{"compound": "CsKZn2As2", "space_group": "P-3m1", "system": "(11-20) surface, 4.2 Å film", "method": "r²SCAN", "theoretical minimum direct energy gap [eV]": 1.672}
{"compound": "CdHg₆Te₇", "space_group": "#160", "method": "PBEsol0", "theoretical minimum direct energy gap [eV]": 0.520}
{"compound": "Cs₂BaPb₂Te₄", "space_group": "#12", "system": "+1.2% shear strain between [001] and [010]", "method": "evGW0@r²SCAN", "theoretical minimum direct energy gap [eV]": 1.635}
{"compound": "ordered Rb₃TeSe₀.₅S₀.₅", "space_group": "#143", "method": "r²SCAN+SOC", "theoretical minimum direct energy gap [eV]": 1.940}
{"compound": "SrLa2S2F4", "space_group": "I4/mmm", "system": "+1% biaxial strain in the (001) plane", "method": "AM05", "theoretical minimum direct energy gap [eV]": 1.785}
{"compound": "C₄H₈Cl₂N₈Zn", "space_group": "#14", "system": "at 3 GPa", "method": "HSE06+D3(BJ)", "theoretical minimum direct energy gap [eV]": 5.788}
{"compound": "Mg2HgZnSe4", "space_group": "I-42m", "system": "(100) surface, 14.8 Å film", "method": "HSE06", "theoretical minimum direct energy gap [eV]": 2.186}
{"compound": "Sr₂CaGa₂As₄", "space_group": "#12", "system": "-3.6% biaxial strain in the (001) plane", "method": "HSE12s", "theoretical minimum direct energy gap [eV]": 0.430}
{"compound": "Ba2ThS6", "space_group": "P42/nmc", "system": "(100) surface, 5.5 Å film", "method": "HISS", "theoretical minimum direct energy gap [eV]": 3.508, "experiment": "bulk Ba2ThS6 (P42/nmc): band gap = 2.46 eV (optical measurement)"}
{"compound": "ordered Mg₀.₂₅Cd₀.₇₅Te", "space_group": "#25", "method": "HISS", "theoretical minimum direct energy gap [eV]": 2.284}
{"compound": "KBa₂BiO₅", "space_group": "#71", "system": "-2% biaxial strain in the (010) plane", "method": "WC", "theoretical minimum direct energy gap [eV]": 1.731}
{"compound": "ordered Mo₀.₂₅W₀.₇₅S₂", "space_group": "#44", "method": "LDA", "theoretical minimum direct energy gap [eV]": 1.626, "experiment": "Mo0.25W0.75S2 (alloy, P63/mmc): optical gap = 1.9 eV (1 layer, reflectance contrast at room temperature)"}